DFT results

Calculations on Na$_{2}$Mn$_{2}$Si$_{2}$O$_{7}$ [#14] with r²SCAN+U yield a formation energy of -2.6 eV/atom.

With r²SCAN+U, we obtain for Ba3Mo2O8 [C2] a formation energy of -2.6 eV/atom.

With mBEEF, we obtain for SrAg$_{2}$GeO$_{4}$ [#23] a formation energy of -1.6 eV/atom.

Calculations on Tl$_{3}$Ag$_{2}$PaSe$_{6}$ [#12] with r²SCAN+rVV10 yield a formation energy of -0.6 eV/atom.

With PET-MAD-S 1.6 (machine-learned potential), we obtain for MgLaNS [#160] a formation energy of -1.6 eV/atom.

Calculations on CsGd$_{2}$F$_{7}$ [#65] with r2SCAN yield a formation energy of -4.1 eV/atom.

Calculations on ordered Mg$_{0.75}$Cd$_{0.25}$O [#187] with PBEsol yield a formation energy of -2.2 eV/atom.

With r2SCAN, we obtain for La$_{2}$Pt$_{6}$P [#12] a formation energy of -1.0 eV/atom.

With r2SCAN, we obtain for KInSTe [#9] a formation energy of -1.0 eV/atom.

With r2SCAN, we obtain for Sc$_{4}$MnAl$_{3}$ [#47] a formation energy of -0.4 eV/atom.

Calculations on C$_{14}$H$_{12}$O$_{2}$S$_{2}$ [#2] with r²SCAN+rVV10 yield a formation energy of -0.1 eV/atom.

Calculations on NiTi$_{2}$S$_{4}$ [#8] with r2SCAN yield a formation energy of -1.3 eV/atom.

Calculations on Na2Ba6Mn2Ta2O17 [P-3m1] with r²SCAN+U yield a formation energy of -2.8 eV/atom.

With r2SCAN, we obtain for V$_{2}$RhPt$_{3}$ [#25] a formation energy of -0.5 eV/atom.

Calculations on rock-salt AgF [Fm-3m] with r2SCAN yield a formation energy of -1.1 eV/atom. Measurements on it find a formation enthalpy of -205 kJ/mol (at 298 K, from a thermochemical table).

Calculations on ordered In$_{0.25}$Ga$_{0.75}$As [#25] with LDA (remark: doubtful: it includes the strain energy of another functional's geometry) yield a formation energy of -0.3 eV/atom.

Calculations on Sc$_{3}$Au$_{2}$CuZn$_{3}$ [#189] with r²SCAN+SOC (remark: doubtful: it includes the strain energy of another functional's geometry) yield a formation energy of -0.6 eV/atom.

With r²SCAN+U, we obtain for CsPuCl$_{5}$ [#71] a formation energy of -2.1 eV/atom.

With r²SCAN+rVV10, we obtain for Nb2WTe4Se2 [R3m] a formation energy of -0.5 eV/atom.

With r²SCAN+rVV10, we obtain for hexagonal BaFeO$_{3}$ a formation energy of -2.3 eV/atom.

Calculations on K$_{3}$Ac$_{2}$NpSe$_{6}$ [#12] with r²SCAN+rVV10 yield a formation energy of -2.0 eV/atom.

Calculations on GdInWO6 [Pna21] with r2SCAN yield a formation energy of -2.7 eV/atom.

Calculations on ScSb3Se4Te2 [Pm] with HSE06+D3(BJ) yield a formation energy of -0.6 eV/atom.

Calculations on In3Sn [Fm-3m] with r2SCAN yield a formation energy of 0.1 eV/atom.